Computed values

At the r²SCAN+U level, Ti8O15 (P1) shows a hydrostatic bulk modulus of 199 GPa.

At the DFT (r2SCAN) level, Ho5Rh3 (#193) shows a hydrostatic bulk modulus of 82.7 GPa.

According to DFT (r2SCAN), BP3N6 (#14) has a hydrostatic bulk modulus of 188 GPa.

In the lab, BS (R-3m) shows a bulk modulus of 42.2 GPa (rhombohedral r-BS, powder, 300 K, synchrotron X-ray diffraction in diamond anvil cell). According to r²SCAN+rVV10, r-BS (R-3m) has a hydrostatic bulk modulus of 32.9 GPa.

At the DFT (r2SCAN) level, ZrSb(PO4)3 (#161) shows a hydrostatic bulk modulus of 78.5 GPa.

At the r²SCAN+rVV10 level, AuScSnTe3 (P21/m) shows a hydrostatic bulk modulus of 32.8 GPa.

According to DFT (r2SCAN), Sr2Ni2Au (#71) has a hydrostatic bulk modulus of 61.2 GPa.

According to r²SCAN+U, BiNiO3 (R3) has a hydrostatic bulk modulus of 115 GPa.

According to DFT (r2SCAN), V5P3 (#193) has a hydrostatic bulk modulus of 165 GPa.

According to DFT (r2SCAN), Sc2HfSi2 (#127) has a hydrostatic bulk modulus of 101 GPa.

At the DFT (r2SCAN) level, LiAgIn2S4 (#82) shows a hydrostatic bulk modulus of 47.8 GPa.

At the r²SCAN+rVV10 level, SrSnOSe (#62) shows a hydrostatic bulk modulus of 19.7 GPa.

At the r²SCAN+rVV10 level, Ba3SnS4 (#25) shows a hydrostatic bulk modulus of 36.0 GPa.

When Zr3N4 (I-43d) is measured, the bulk modulus is 217 GPa (give or take 20, corrected for porosity, by picosecond laser ultrasonics, on a porous, oxygen-bearing polycrystal). At the DFT (r2SCAN) level, Th3P4-type Zr3N4 shows a hydrostatic bulk modulus of 194 GPa.

According to DFT (r2SCAN), zincospiroffite (Zn2Te3O8) has a hydrostatic bulk modulus of 45.7 GPa.